First-principles data

- CsTa3Se3 (space group P63/m): DFT (r2SCAN) formation enthalpy -0.73 eV/atom
- spinel-type K₂CdC₄N₄: BEEF-vdW formation enthalpy -0.15 eV/atom
- LaRhIn5 (space group P4/mmm): DFT (r2SCAN) formation enthalpy -0.58 eV/atom
- trigonal InCdTlBr₆ (space group P312, no. 149): optB88-vdW formation enthalpy -1.11 eV/atom
- ZrCu4Ag (space group F-43m): r2SCAN+rVV10 formation enthalpy -0.16 eV/atom
- Zr4C2ON (space group P2/m): DFT (r2SCAN) formation enthalpy -1.75 eV/atom
- β-TiBa₂O₄: BEEF-vdW, with its ensemble's spread formation enthalpy -3.11 eV/atom; vs expt.: formation enthalpy = -2243 kJ/mol
- orthorhombic CuCoVTiCa (space group Imm2, no. 44): DFT (r2SCAN) formation enthalpy 0.16 eV/atom
- tetragonal GaBe₂CuTe₄ (space group I-4, no. 82): DFT (r2SCAN) formation enthalpy -0.39 eV/atom
- rhombohedral AgK₂Rb₃Sb₂ (space group R-3m, no. 166): AM05 (remark: doubtful: it includes the strain energy of another functional's geometry) formation enthalpy -0.44 eV/atom
- beta-TeO₃: DFT (r2SCAN) formation enthalpy -0.96 eV/atom; vs expt.: formation enthalpy = -348 kJ/mol (298 K)
- rhombohedral Ba₂N (space group R-3m, no. 166): r2SCAN+rVV10 formation enthalpy -0.64 eV/atom